{"compound": "Bi4TeS5", "space_group": "C2/m", "method": "r²SCAN + SOC", "remark": "The undoped crystal's own electrons and holes change the coefficient by 10 μV/K or more up to 10¹⁸ per cm³ at 300 K, up to 10²⁰ at 600 K and up to 10²⁰ at 900 K, and the second set's often at heavier doping and lower temperature too. Those values, of which some even have their sign reversed, hang on the gap, and on giving electrons and holes the same relaxation time. r2SCAN usually makes a gap too narrow. HSE06 gives these bands a gap of 0.33 eV", "undoped Seebeck coefficient (best conducting, 300 K) [μV/K]": -368, "undoped Seebeck coefficient (best conducting, 600 K) [μV/K]": -220, "undoped Seebeck coefficient (best conducting, 900 K) [μV/K]": -167, "undoped Seebeck coefficient (second, 600 K) [μV/K]": -220, "undoped Seebeck coefficient (second, 900 K) [μV/K]": -188}
{"compound": "GaMo4Se4S4(100) surface", "space_group": "F-43m, cubic", "method": "r2SCAN", "adsorption energy of Cl by r2SCAN [eV]": -0.27, "adsorption energy of H less that of Cl by r2SCAN [eV]": 0.75}
{"compound": "2H-SnS2", "system": "antimony incorporated on the tin sublattice (SbSn)", "method": "r²SCAN+rVV10 with HSE06 band edges", "transition level above valence band (+1/0) [eV]": 1.45, "transition level below conduction band (+1/0) [eV]": 0.87, "transition level above valence band (0/-1) [eV]": 1.82, "transition level below conduction band (0/-1) [eV]": 0.50}
{"compound": "Pd2ZnAl", "space_group": "Fm-3m, cubic", "method": "r2SCAN", "plasma frequency [eV]": 8.30, "rms Fermi velocity [×10⁵ m/s]": 10.4, "resistivity times mean free path [×10⁻¹⁶ Ω m²]": 7.55}
{"compound": "LiH6I", "space_group": "Immm, orthorhombic", "method": "r²SCAN+rVV10", "computed band gap [eV]": 5.3}
{"compound": "TiP2Se6", "space_group": "Fdd2, orthorhombic", "method": "r²SCAN+rVV10", "energy above hull [meV/atom]": 0.0, "cohesive energy [eV/atom]": 3.63, "density [g/cm³]": 3.86}
{"compound": "Hg3Te2Cl2", "space_group": "I213", "method": "GW (G0W0@HSE06)", "computed band gap [eV]": 3.4, "experiment": "band gap = 2.63 eV (295 K, absorption edge)"}
{"compound": "chalcopyrite ZnGeSb2", "system": "hole-type charge carriers", "method": "r²SCAN + SOC", "remark": "The undoped crystal's own electrons and holes change the coefficient by 10 μV/K or more up to 10¹⁸ per cm³ at 300 K, up to 10¹⁹ at 600 K and up to 10²⁰ at 900 K, and the second set's often at heavier doping and lower temperature too. Those values, of which some even have their sign reversed, hang on the gap, and on giving electrons and holes the same relaxation time. r2SCAN usually makes a gap too narrow. HSE06 gives these bands a gap of 0.47 eV", "highest power factor over relaxation time (with a coefficient of at least 100 microvolt per K, 300 K) [×10¹⁰ W/(m K² s)]": 3.7, "highest power factor over relaxation time (with a coefficient of at least 100 microvolt per K, 600 K) [×10¹⁰ W/(m K² s)]": 13, "highest power factor over relaxation time (with a coefficient of at least 100 microvolt per K, 900 K) [×10¹⁰ W/(m K² s)]": 33}
{"compound": "SrCu2GeS4", "space_group": "P3221, trigonal", "system": "hydrogen interstitial (H_i)", "method": "r²SCAN with HSE06 band edges", "unpaired electrons (charge +1)": 0.00, "unpaired electrons (charge 0)": 1, "unpaired electrons (charge -1)": 0.00}
{"compound": "LiCa3YMg3SeS7", "space_group": "R3m, rhombohedral", "method": "PBEsol", "density [g/cm³]": 3.05, "energy above competing phases [meV/atom]": 29}
{"compound": "P-6m2 MoP(0001) on Pnma Zr3N4(100)", "method": "r²SCAN+rVV10", "remark": "this method failed a lab check: work of separation", "work of separation [J/m²]": 3.26}
{"compound": "GaTiVO6", "space_group": "P42nm, tetragonal", "method": "r2SCAN", "energy above hull [meV/atom]": 78, "cohesive energy [eV/atom]": 5.83, "density [g/cm³]": 4.88}
{"compound": "CrAl3", "space_group": "I4/mmm", "method": "vdW-DF", "density of states within about 0.4 eV of the Fermi level [states/eV per atom]": 0.415, "largest spin moment on one atom [μB]": 2.235}
{"compound": "NaPd5Si2(001) surface", "space_group": "Immm, orthorhombic", "method": "r2SCAN", "surface energy [J/m2]": 1.2}
{"compound": "La2RuAu", "space_group": "Amm2, orthorhombic", "method": "r2SCAN", "reflectance (450 nm) [%]": 53, "reflectance (550 nm) [%]": 53, "reflectance (633 nm) [%]": 52, "reflectance (650 nm) [%]": 53}
{"compound": "NbCuAu3As3", "space_group": "Cm, monoclinic", "method": "r²SCAN+rVV10", "volume [Å³/atom]": 18}
{"compound": "BaGd2Sc2O7", "space_group": "P42/mnm", "method": "r2SCAN", "energy of formation [eV/atom]": -3.7}
{"compound": "Pd8Zn2Al", "space_group": "C2/m", "method": "r2SCAN", "elastic constant (C46) [GPa]": 2.7}
{"compound": "brannerite-type CuV2O6", "space_group": "C2/m, monoclinic", "method": "r2SCAN", "Neel temperature [K]": 18, "mean field temperature [K]": 25, "Curie Weiss temperature [K]": -5.7, "magnon bandwidth [meV]": 18, "fastest magnon speed [km/s]": 6.5, "slowest magnon speed [km/s]": 2.8, "experiment": "CuV2O6 (α, P-1): Néel temperature = 22.4 K"}
{"compound": "ordered Hf0.5Zr0.5O2", "space_group": "Pc, monoclinic", "system": "tantalum incorporated on the hafnium sublattice adjacent to yttrium incorporated on the hafnium sublattice (TaHf–YHf), atomically ordered alloy", "method": "PBE0", "transition level above valence band (+1/0) [eV]": 0.79, "transition level above valence band (0/-1) [eV]": 5.22}
{"compound": "Sr6YFe(BO3)6", "space_group": "R-3", "method": "r²SCAN+U", "energy above hull [meV/atom]": 0.0, "density [g/cm³]": 4.31}
{"compound": "Ba2ScSnO6", "space_group": "P4/mmm, tetragonal", "system": "P4/mmm chemical order, 67% hetero-pairs", "method": "r2SCAN", "density [g/cm³]": 6.167, "mean distance to the nearest neighbour [Å]": 2.237}
{"compound": "MgIr3Si7", "space_group": "R-3c, rhombohedral", "method": "r2SCAN", "shear modulus [GPa]": 89.3, "Young's modulus [GPa]": 231, "Poisson ratio": 0.29, "density [g/cm³]": 8.14, "hydrostatic bulk modulus [GPa]": 183, "universal anisotropy index": 0.08}
{"compound": "CoIr3", "space_group": "P-6m2", "method": "r2SCAN", "permittivity at 633 nm (ε1)": -14, "permittivity at 633 nm (ε2)": 38}